r²SCAN predicts that Al5O15P3 (space group C2) has a high-frequency dielectric constant ε_∞ of 2.36, a lowest optical phonon frequency at Γ of 53 cm^-1 and a highest optical phonon frequency for q → 0 including the nonanalytic term of 1240 cm^-1. GGA-PBEsol gives Rh2TaMg (space group I4/mmm) a ΔH_f of -0.55 eV/atom. r²SCAN+U predicts that CoBiTeO6 (space group P-31c) (temperature: 300 K) has a median mean free path of heat-carrying phonons of 26 nm, a median speed of heat-carrying phonons of 2.4 km/s and a median phonon scattering time for heat-carrying modes of 13 ps. r²SCAN predicts that Sn2Pd6S (space group P-62m) has a Pd 4d electron count per atom (filled states) of 9.3, a DOS-weighted average of E − E_F over occupied Pd 4d states of -3.18 eV, a Sn 5s electron count per atom (filled states) of 1.3, a DOS-weighted average of E − E_F over occupied Sn 5s states of -8.41 eV, a Sn 5p electron count per atom (filled states) of 2.6 and a DOS-weighted average of E − E_F over occupied Sn 5p states of -4.23 eV. r²SCAN predicts that Rh2NbCa (space group P4/mmm) has a compression modulus of 115 GPa. r²SCAN predicts that EuNa2Ge6O14 (space group C2) has a ΔH_f of -2.01 eV/atom. r²SCAN gives TaNi2LaO6 (space group R3) an arithmetic mean of the Voigt and Reuss shear moduli of 60.62 GPa, a Hill-averaged Young's modulus of 159.9 GPa, an elastic constant C11 of 252.7 GPa, an elastic constant C12 of 127.8 GPa and an elastic constant C13 of 97.81 GPa. EV93 predicts that Au2ZnCl4 (space group I-42m) (remark: doubtful) has a directionally averaged hole effective mass (harmonic mean) of 5.185 m0. HSE predicts that KCoC4O4 (space group I-4) has a V/N of 18.0 Å³/atom. As measured, KCoC4O4 (C2/c) has a volume of 17.84 Å³/atom (diffraction). r²SCAN predicts that BiEr2O2 (space group I4/mmm) (lattice fixed to that of La2BiO2) has a D(E) averaged from about 0.2 eV below to about 0.2 eV above E_F of 2.182 states/eV per atom, a spin polarization around the Fermi energy of -90.89 % and a maximum site-projected spin moment of 2.713 μ_B. vdW-DF3-opt2 gives SrNb2Pt2 (space group I4/mmm) a V/N of 21.4 Å³/atom. r²SCAN predicts that W3VB4 (space group Pmm2) has a reflectance at a wavelength of 450 nm of 52 %, a reflectance at a wavelength of 550 nm of 55 %, a reflectance at a wavelength of 633 nm of 56 % and a reflectance at a wavelength of 650 nm of 57 %. r²SCAN with HSE06 band edges predicts that a Mo monovacancy in BaMo4O16P2 (space group I-42m) has a (−1/0) level relative to the valence band maximum of 1.45 eV, a (−1/0) level's depth below the conduction band minimum of 1.76 eV, a (−2/−1) level relative to the valence band maximum of 1.64 eV and a (−2/−1) level's depth below the conduction band minimum of 1.57 eV. r²SCAN0 gives Pd(IO3)2 (space group Pbca) a V/N of 15.0 Å³/atom. Experimentally, it has a volume of 14.76 Å³/atom (293 K, diffraction). r²SCAN + SOC predicts that Al4CdP4Se (space group R3m) has a band gap E_g including spin-orbit coupling (r2SCAN) of 1.77 eV. LDA predicts that NiCo3 (space group P-6m2) has a V/N of 10.0 Å³/atom.